DFT results

Compound; Space group; measured; Functional; Cell volume per atom [Å³/atom]
IrS2; #62; volume 16.54 Å³/atom (diffraction); OFR2; 16.7